According to r²SCAN+U, Mg11Mn2O13 (Immm, #71) has a Λ50 (r2SCAN+U phonon BTE, 300 K) of 40.4 nm and a four-phonon scattering fraction for heat-carrying modes at room temperature from the Boltzmann transport equation with r2SCAN+U of 7.0 %. At the r2SCAN level, ScPt9Sn2 (P4/mmm, #123) shows a principal EFG component Vzz at the Sc site of 0.07 ×10²¹ V/m², a η of the EFG at Sc of 0.00, an unsigned quadrupole coupling constant (QCC) of Sc of 0.396 MHz, a max. NQR freq. (Sc) of 0.085 MHz, a principal EFG component Vzz at the Sn site of 1.16 ×10²¹ V/m² and a η of the EFG at Sn of 0.00. At the r²SCAN with HSE06 band edges level, interstitial H in sillimanite (Al2SiO5) shows a (+1/−1) defect level above the top of the valence band of 4.52 eV and a (+1/−1) defect level below the bottom of the conduction band of 2.55 eV. According to PBEsol, V substituting for Au in A15 Ta3Au (Pm-3n) (1 in 8) has a ΔE_sub of -0.55 eV. At the r²SCAN+rVV10 level, the tetragonal BiOCl(001)/cubic ZnTe(100) interface shows an interface separation energy of 0.201 J m-2, a minimum distance across the interface d_min of 3.22 Å and an interface dipole (ID) of -0.353 eV. At the r²SCAN+rVV10 level, Tl2NpBr6 (P-31m) shows a mean Bader atomic volume of thallium of 33.2 Å3, a mean Bader atomic volume of neptunium of 19.6 Å3 and a mean Bader atomic volume of bromine of 39.9 Å3. According to r2SCAN, LaAu3 (Fm-3m, #225) has a spectral reflectance R(λ) at 450 nm of 50 %, a spectral reflectance R(λ) at 550 nm of 70 %, a spectral reflectance R(λ) at 633 nm of 75 % and a spectral reflectance R(λ) at 650 nm of 75 %. According to r²SCAN+U+rVV10 shifted to the HSE06 gap, C4H8N2NiO6 (P21/c) has a photon energy at which the direct absorption coefficient reaches 1 μm⁻¹ of 5.71 eV, a calculated offset of the absorption onset above the band gap of 0.06 eV, a photon energy at which the direct absorption coefficient reaches 10 μm⁻¹ of 6.54 eV, a 589 nm absorption coefficient due to k-conserving transitions of 0.00 per μm and a limiting efficiency of a 0.5-micrometre-thick solar cell based on the direct absorption spectrum of 0.0 %. At the r2SCAN level, TaRhPt2 (Amm2) shows a ρ × λ (worst axis) of 45.3 ×10⁻¹⁶ Ω m². At the r2SCAN level, Ca2LaGe4 (Immm, #71) (remark: metallic, and in good metals electrons carry most of the heat) shows a bulk-to-shear modulus ratio of 1.49, a compressional wave velocity of 4.68 km s⁻¹, a shear wave velocity of 2.78 km s⁻¹, an average acoustic velocity of 3.08 km s⁻¹, a Debye temperature TD of 317 K and an amorphous limit of the lattice thermal conductivity of 0.68 W/(m·K). At the r²SCAN+rVV10 with HSE06 band edges level, interstitial Li in β-PbO (Pbcm, #57) (growth conditions most conducive to defect formation) shows a defect formation energy with EF halfway between the VBM and CBM of 0.92 eV. According to Boltzmann equation in the hybrid HSE06, half-Heusler ScNiSb (F-43m, #216) (temperature: 300) has a directionally averaged HSE06 κL at room temperature of 14.4 W/(m·K), a phonon thermal conductivity κph in the direction where it is lowest, from the Boltzmann equation with HSE06 at room temperature of 14.43 W/(m·K), a κL anisotropy (max/min) at room temperature from the HSE06 phonon BTE of 1.00, an average phonon linewidth-to-frequency ratio at room temperature from the Boltzmann transport equation with HSE06 of 0.46 % and a relative weight of the Wigner coherence term in κ_lat at room temperature (BTE with the HSE06 hybrid functional) of 0.33 %. Experiment gives it a thermal conductivity of 8.1 W/(m K) (295 K, measured total).